Calculated properties

With r2SCAN, we obtain for Ca2InN [#63] a real part ε1 of the complex permittivity for 633 nm light of 6.7 and an imaginary part of the relative permittivity at 633 nm of 10. With LDA, we obtain for SnGe3S4Se2Te2 [Cm] (remark: doubtful: it includes the strain energy of another functional's geometry) a heat of formation of -0.18 eV per atom. Calculations on Ag2Te3Mo3O16 [#5] with SevenNet-l3i5 (machine-learned potential) yield a volume of 14.9 A^3/atom. When Ag2Te3Mo3O16 (C2) is measured, the volume is 14.22 Å³/atom (293 K, diffraction). Calculations on ZrNb2C3 [Immm] with r2SCAN yield a partial DOS of Zr 4d states at EF per eV and Zr atom of 0.28, a partial DOS of Nb 4d states at EF per eV and Nb atom of 0.49 and a partial DOS of C 2p states at EF per eV and C atom of 0.17. With r2SCAN, we obtain for half-Heusler TiCoAs [#216] a NLO coefficient d_powder of 6.81 pm/V, a maximum second-order NLO coefficient d for co-polarized fundamental and SH waves of 9.30 pm/V, a refractive index n of 4.201 and a Miller's delta of 0.001 pm/V. With PBEsol, we obtain for Ga2AlP2Sb [#44] a volume of 22.7 A^3/atom. Calculations on RbCdMoF6 [#74] with r2SCAN+U yield a Mo–F nearest-neighbor distance of 2.05 Å, a Cd–F nearest-neighbor distance of 2.17 Å and a Rb–F nearest-neighbor distance of 2.82 Å. With HSEsol, we obtain for MgGa2SiAs4 [#121] a volume of 22.7 A^3/atom.